Formula; Symmetry; Functional; Result; experiment
O4PuYb; R-3m; r2SCAN; "energy above hull 0.0 meV/atom; cohesive energy 6.11 eV/atom; density 10.82 g/cm³; formation energy with spin-orbit coupling -3.406 eV/atom"; -
AlAs2K3; P-1; r2SCAN+rVV10; "energy above hull 0.0 meV/atom; cohesive energy 2.77 eV/atom; density 2.64 g/cm³"; -
Br6InK2Na; P21/c; r2SCAN+rVV10; "energy above hull 0.0 meV/atom; cohesive energy 3.03 eV/atom; density 3.75 g/cm³"; -
AsBa2Li2P; P-6m2; r2SCAN+rVV10; "energy above hull 2 meV/atom; cohesive energy 3.53 eV/atom; density 4.17 g/cm³"; -
CsBaTaSe4; P21/m; r2SCAN+rVV10; "energy above hull 0.0 meV/atom; cohesive energy 4.72 eV/atom; density 5.20 g/cm³; formation energy with spin-orbit coupling -1.559 eV/atom"; -
calcium bismuth tantalate; C2/m; r2SCAN; "energy above hull 44 meV/atom; cohesive energy 6.00 eV/atom; density 8.34 g/cm³; formation energy with spin-orbit coupling -2.496 eV/atom"; -
dicesium hexachloroplutonate; P-3m1; r2SCAN+rVV10; "energy above hull 0.0 meV/atom; cohesive energy 3.81 eV/atom; density 4.24 g/cm³; formation energy with spin-orbit coupling -2.368 eV/atom"; formation enthalpy -1950 kJ/mol (298 K, solution calorimetry in aqueous acid)
Cl4CuGa; Pna21; r2SCAN; "energy above hull 0.0 meV/atom; cohesive energy 3.10 eV/atom; density 3.00 g/cm³"; -
C19H15N3O3; P-1; r2SCAN+rVV10; "energy above hull 302 meV/atom; cohesive energy 5.16 eV/atom; density 1.48 g/cm³"; -
BaCu2O4; I41/a; r2SCAN; "energy above hull 42 meV/atom; cohesive energy 4.43 eV/atom; density 5.87 g/cm³"; -
CrSiF6·4H2O; P21/c; r2SCAN+U+rVV10; "energy above hull 9 meV/atom; density 2.50 g/cm³"; -
potassium hexafluorostannate; P-3m1; r2SCAN; "energy above hull 0.0 meV/atom; cohesive energy 4.13 eV/atom; density 3.76 g/cm³; formation energy with spin-orbit coupling -2.986 eV/atom"; -
AlCl6InPb; P312; r2SCAN+rVV10; "energy above hull 95 meV/atom; cohesive energy 3.40 eV/atom; density 3.53 g/cm³; formation energy with spin-orbit coupling -1.429 eV/atom"; -
C2H6O2N4; P21/c; r2SCAN+rVV10; "energy above hull 222 meV/atom; cohesive energy 4.24 eV/atom; density 1.80 g/cm³"; -
AtTe4V; P-1; r2SCAN+rVV10; "energy above hull 56 meV/atom; density 6.40 g/cm³; formation energy with spin-orbit coupling -0.215 eV/atom"; -
AcPdIrO6; P-31c; r2SCAN; "energy above hull 28 meV/atom; cohesive energy 5.09 eV/atom; density 8.11 g/cm³; formation energy with spin-orbit coupling -1.564 eV/atom"; -